Simulation summary

r²SCAN predicts that trigonal CaPtV2O8 (calcium platinum vanadium oxide) (P-3m1, no. 164) has a bulk modulus of 93 GPa.
r²SCAN gives monoclinic La4Pd2N (lanthanum palladium nitride) (C2/m, no. 12) a bulk modulus of 62 GPa.
rVV10 predicts that C7H5I2NO2 (P-1) has a bulk modulus of 15 GPa.
r²SCAN gives tetragonal SrZnAl3 intermetallic (I4mm, no. 107) a bulk modulus of 62 GPa.
r²SCAN gives tetragonal Ti4WIr5 intermetallic (P4/mmm, no. 123) a bulk modulus of 266 GPa.
r²SCAN+rVV10 gives orthorhombic AuF2 (gold fluoride) (Immm, no. 71) a bulk modulus of 42 GPa.
EAM (force field) predicts that monoclinic AgAu2Cu2 intermetallic (C2/m, no. 12) (remark: doubtful: it relaxed to a cell whose proportions differ from the given one's by over 8%) has a bulk modulus of 142 GPa.
r²SCAN gives orthorhombic La3Ga2Al9 intermetallic (Immm, no. 71) a bulk modulus of 71 GPa.
r²SCAN predicts that tetragonal Zr3Ru2 intermetallic (P4/mmm, no. 123) has a bulk modulus of 157 GPa.
r²SCAN, Reuss's bound at 300 K gives scheelite WCaO4 a bulk modulus of 79 GPa. Experiment gives it a bulk modulus of 74 GPa (scheelite, powder, ADXRD in diamond-anvil cell).
r²SCAN gives Heusler TmAu2In (Fm-3m) a bulk modulus of 108 GPa.
r²SCAN gives Ba16Zr3Ti12ReO48 (R3m) a bulk modulus of 135 GPa.
r²SCAN+U gives rhombohedral MnAl2TiO6 (manganese aluminum titanium oxide) (R3, no. 146) a bulk modulus of 213 GPa.
r²SCAN gives tetragonal Pt5ZnP (platinum zinc phosphide) (P4/mmm, no. 123) a bulk modulus of 233 GPa.
r²SCAN predicts that tetragonal Fe3B (I-4, no. 82) has a bulk modulus of 190 GPa.
r²SCAN+U predicts that LiNbO3-type ScFeO3 (R3c, no. 161) has a bulk modulus of 195 GPa.